Atomic electron affinity
- fluorine: 328 kJ/mol
- neon: no stable anion